DFT results

Q: What does r2SCAN meta-GGA give for SrMn$_2$As$_2$ [No. 139] (at 600 K)?
A: The heat-carrier mean free path (median) is 4.9 nm, the median v$_g$ (heat carriers) is 2.0 km/s and the median lifetime of the phonons responsible for heat conduction is 2.4 ps.

Task: estimate the r2SCAN meta-GGA result for Sr8In2Ge [C2/m].
Answer: resistivity × MFP, worst axis 86.7 ×10⁻¹⁶ Ω m² and transport spin polarisation 91 %

Q: What does DFT-LDA give for K$_2$PbTa$_2$O$_7$ [No. 139]?
A: The hole effective mass (harmonic mean over directions) is 1.040 m_0, the arithmetic mean of the Voigt and Reuss shear moduli is 61.70 GPa, the E$_{VRH}$ is 158.8 GPa, the elastic constant C$_{11}$ is 324.1 GPa and the elastic constant C$_{12}$ is 63.69 GPa.

Experimentally, ZrIrSb (F-43m) has an optical gap of 1.9 eV (diffuse reflectance).
Task: estimate the DFT-LDA result for ZrIrSb [No. 189].
Answer: computed energy gap 0.00 eV

Q: What does r2SCAN meta-GGA give for Ba$_2$Pt$_4$Ga$_3$Si [No. 115] (remark: elastically unstable)?
A: The stiffness matrix element C$_{11}$ is 137 GPa, the stiffness matrix element C$_{12}$ is 68.7 GPa, the stiffness matrix element C$_{13}$ is 75.0 GPa, the stiffness matrix element C$_{33}$ is 112 GPa, the stiffness matrix element C$_{44}$ is 36.8 GPa and the stiffness matrix element C$_{66}$ is -3.9 GPa.

Task: estimate the DFT (PBEsol) result for wurtsalt ZnZrN$_2$ [No. 156] (-1.5% biaxial strain in the (0001) plane).
Answer: average volume per atom 11.8 Å^3/atom

Task: estimate the r2SCAN meta-GGA result for Pd8Bi3Te [Cm].
Answer: N_4d(E$_F$) of Pd in states/(eV·Pd atom) 0.36, N_6s(E$_F$) of Bi in states/(eV·Bi atom) 0.049, N_6p(E$_F$) of Bi in states/(eV·Bi atom) 0.60, N_5s(E$_F$) of Te in states/(eV·Te atom) 0.065 and N_5p(E$_F$) of Te in states/(eV·Te atom) 0.49

In experiments on BaO (Fm-3m), the band gap is 3.98 eV (NaCl structure, 2 K, direct, at X).
Task: estimate the HSE06 with spin-orbit coupling result for rock-salt BaO [No. 225] (on the r2SCAN structure).
Answer: computed energy gap 3.28 eV

Q: What does r2SCAN+U give for LiCeIn$_2$Cl$_6$ [No. 12]?
A: The DOS effective mass m$_d$* of the conduction band is 21 m_0, the electron effective density of states (Nc) at 300 K is 2.4e+21 per cm³, the gap to the next-higher conduction band in the same spin channel is 0.00 eV, the energy separation to the opposite-spin conduction band minimum is 0.38 eV, the m*$_{DOS}$,h is 19 m_0 and the effective density of states in the valence band at 300 K is 2.1e+21 per cm³.

Q: What does r2SCAN meta-GGA give for a neutral missing Yb atom in YbOs$_2$Si$_2$ [No. 139] (Yb-rich)?
A: The formation enthalpy is 4.37 eV.

Q: What does r2SCAN meta-GGA give for Zr$_5$Sb$_3$N [No. 193]?
A: The unscreened free-electron (Drude) plasma energy is 2.48 eV, the minimum unscreened ħω_p over polarizations is 2.05 eV, the lowest-energy plasmon is 16.99 eV, the solar absorptance at zero transmittance is 45 %, the visible light transmission (VLT) through a 10 nm film is 26 % and the spectral width of the hyperbolic regime is 0.00 eV.

Q: What does r2SCAN+rVV10 give for Mn$_2$GeTaSe$_6$ [No. 11]?
A: The formation enthalpy is -0.69 eV atom⁻¹.

Task: estimate the r2SCAN meta-GGA result for YPd4Ga2 [P42/mnm].
Answer: intraband plasma frequency 4.16 eV, square root of the mean-square Fermi velocity 5.70 ×10⁵ m/s, ρ$_0$ × λ 17.0 ×10⁻¹⁶ Ω m², smallest principal plasma frequency 3.59 eV, highest plasma frequency ω$_p$ in any direction 5.10 eV and electrical resistivity times electron mean free path (ρ·λ) for transport along the best axis 11.8 ×10⁻¹⁶ Ω m²

Task: estimate the r2SCAN meta-GGA result for Zr3Zn4In2 [C2/m].
Answer: imaginary part of the dielectric constant due to interband transitions at 3 eV 13 and imaginary part of the dielectric constant due to interband transitions at 5 eV 9.2

Q: What does r2SCAN meta-GGA give for Nb$_3$Au$_2$/O-terminated diamond(100)?
A: The interfacial energy per unit area (γ$_{int}$) is -4.07 J/m².

Q: What does r2SCAN+rVV10 give for the cubic HfN(100)/B$_{27}$-TiB(210) interface?
A: The ideal work of separation (W$_{sep}$) is 3.92 J/m², the shortest nearest-neighbour distance across the interface is 2.30 Å and the contact potential difference (CPD) is -1.92 eV.

Q: What does rMS-RPBEl give for neutral antisite Te on the Se sublattice (site 1 of 4) in Mn$_3$Se$_4$Te$_2$ [No. 156] (36-atom cell, from the pure elements) (remark: doubtful: it includes the strain energy of another functional's geometry)?
A: The formation enthalpy is 0.21 eV.

Q: What does DFT-LDA give for CdCu7O8 [P3m1]?
A: The N(E) within ~0.4 eV of E$_F$ is 1.043 states/eV per atom.

Q: What does HSE06 hybrid DFT give for the (0 0 1) face of ScVO$_4$ [No. 63] (top layer half a plane of Sc, then O, from the bulk band edges)?
A: The surface EA is 3.03 eV.

Task: estimate the r2SCAN meta-GGA result for Tm$_2$OsB$_6$ [No. 55].
Answer: resistivity × MFP, worst axis 118 ×10⁻¹⁶ Ω m²

Q: What does HSE06 hybrid DFT give for TiNbAl [P63/mmc] (+1.2% shear strain between [11-20] and [1-100])?
A: The lowest zone-center optical phonon frequency (negative if imaginary) is 127.3 cm^-1.

Q: What does r2SCAN meta-GGA give for YPd$_2$Au$_6$ [No. 12]?
A: The interband ε$_2$ averaged over 800–2500 nm is 35.

Task: estimate the r2SCAN meta-GGA result for Sc8AsP3Se4 [R-3m].
Answer: NN Sc–P separation 2.61 Å, NN Sc–As separation 2.66 Å and NN Sc–Se separation 2.76 Å

Task: estimate the r2SCAN meta-GGA result for Pt$_2$Cu$_2$Au [No. 65].
Answer: avg. Bader charge (Pt) -0.23 e, avg. Bader charge (Cu) 0.38 e and avg. Bader charge (Au) -0.30 e

Task: estimate the HSE06 hybrid DFT result for the complex formed by substitutional S on the O site and substitutional Zr on the Hf site in baddeleyite-type HfO$_2$ (remark: S_O–Zr_Hf(+6) has rearranged away from the named sites; S_O–Zr_Hf(+6) may not be converged).
Answer: (6+/4+) CTL above the VBM 0.93 eV and (6+/4+) CTL below the CBM 4.76 eV

Task: estimate the r2SCAN meta-GGA result for CaRuSn$_2$ [No. 63].
Answer: principal component of the electric field gradient at the calcium site -2.98 ×10²¹ V/m², electric field gradient asymmetry η at the calcium nucleus 0.83, Ca quadrupolar coupling constant C$_Q$ (absolute value) 2.94 MHz, highest nuclear quadrupole resonance frequency of calcium 0.583 MHz, principal component of the electric field gradient at the ruthenium site -1.95 ×10²¹ V/m² and electric field gradient asymmetry η at the ruthenium nucleus 0.32

Task: estimate the DFT (PBEsol) result for Mg3Zn2O5 [Immm].
Answer: lowest zone-center optical phonon frequency (negative if imaginary) 127.0 cm^-1, average lattice thermal conductivity at 300 K 11.96 W/(m K) and average lattice thermal conductivity of the isotopically pure crystal at 300 K 12.18 W/(m K)

Task: estimate the r2SCAN+rVV10 result for the cubic TaC(100)/cubic InSb(110) interface (remark: this method failed a lab check: work of separation).
Answer: ideal work of separation (W$_{sep}$) 0.74 J/m²

Task: estimate the r2SCAN meta-GGA result for Li2ClI [I-42d] (-3% biaxial strain in the (001) plane).
Answer: lowest zone-center optical phonon frequency (negative if imaginary) 56.22 cm^-1, average high-frequency dielectric constant 2.846, isotropically averaged refractive index n(λ → ∞) 1.687 and signed birefringence (n$_ε$ − n$_ω$) 0.012

Q: What does r2SCAN meta-GGA give for Ca$_3$In$_2$O$_6$ [No. 26]?
A: The electron polaron coupling constant α is 1.80, the electron polaron binding energy is 111 meV, the electron polaron effective mass is 0.52 m_0 and the mean LO phonon frequency ω$_{LO}$ is 60 meV.

Q: What does r2SCAN meta-GGA give for Au4In3 [I4/mmm]?
A: The real part of the dielectric function at 633 nm is -19 and the Im(ε) at 633 nm is 22.

Q: What does r2SCAN+rVV10 give for TeSe$_2$ [No. 3]?
A: The energy above hull (E$_{hull}$) is 30 meV atom⁻¹, the E$_{coh}$ per atom is 2.62 eV atom⁻¹, the mass density is 5.41 g cm⁻³ and the ΔE$_f$ with SOC is 0.016 eV atom⁻¹.